Computed values

r2SCAN meta-GGA gives monoclinic Ag2HgGeS2Te2 (C2, #5) (-1.5% strain applied along the [010] axis) (remark: without LO-TO splitting) a top zone-centre optical mode of 357 cm⁻¹. r2SCAN+rVV10 shifted to the HSE06 gap gives orthorhombic RbLiNpTe3 (Cmcm, #63) a refractive index in the long-wavelength limit of 2.69, an electronic part of the relative permittivity (ε_el) of 7.25, a refractive index at a wavelength of 589 nm of 2.87, a long-wavelength birefringence of 0.319, a birefringence at 589 nm of 0.484 and a direct absorption onset at α = 1 μm⁻¹ of 1.55 eV. r2SCAN meta-GGA predicts that rhombohedral SrRh3Si7 (R-3c, #167) has a volume of 15.5 A^3/atom. r2SCAN+rVV10 predicts that tetragonal Cs3PdBr5 (P4/mbm, #127) has a Bader partial charge averaged over Cs sites of 0.84 e, a Bader partial charge averaged over Pd sites of 0.44 e and a Bader partial charge averaged over Br sites of -0.60 e. r2SCAN+rVV10 with HSE06 band edges predicts that the AlTi4N3(0001)/BiCuS2(001) interface (remark: this method failed a lab check: a barrier's change between two metals on one substrate) has a Schottky barrier Φ_p of 1.14 eV. r2SCAN+rVV10 predicts that BaMo6Te3S3 (P-6) has a density of 6.41 g/cm^3, an E_compound − E_competing phases of 15 meV/atom, a cohesive energy of the solid of 4.99 eV/atom and a density of states at the Fermi energy of 0.10 per eV per atom. r2SCAN meta-GGA predicts that an orthorhombic MnPd3Pt2(131) slab (Cmmm, #65) (MnPd3Pt2-terminated, with MnPd3Pt2 beneath) has an outward relaxation of surface Pd atoms relative to the slab center of 0.01 Å, an outward relaxation of surface Pt atoms relative to the slab center of -0.05 Å and an outward relaxation of surface Mn atoms relative to the slab center of -0.03 Å. GW (G0W0 from r2SCAN) predicts that VCl3 (P-1) has a calculated smallest direct gap of 2.21 eV, a calculated band gap including spin-orbit coupling of 2.10 eV, a Z_VBM of 0.67 and a Z(CBM) of 0.66. Experimentally, VCl3 (R-3) has a band gap of 2.08 eV (film, 1 layer, 4.3 K, scanning tunnelling spectroscopy). HSE06 hybrid DFT gives monoclinic Sr3Al2Si2 (C2/m, #12) a N(E) within ~0.4 eV of E_F of 0.244 states/eV per atom. r2SCAN meta-GGA predicts that SmFeB4 (Pbam) has a ⟨ε_2^inter⟩ (800–2500 nm) of 27. r2SCAN+U gives V3OF5 (C2/m) a Pugh's ductility index (B/G) of 2.99, a longitudinal speed of sound of 6.69 km/s, a shear sound velocity of 3.22 km/s, a v_m of 3.62 km/s, a θ_Debye of 472 K and a minimum lattice thermal conductivity of 1.4 W/mK. r2SCAN meta-GGA predicts that monoclinic MoP4 (C2/c, #15) has a lightness in the CIE L*a*b* color space of 72, an a* coordinate in CIELAB color space of 1, a CIE 1976 b* coordinate of 2 and a C*_ab of 3.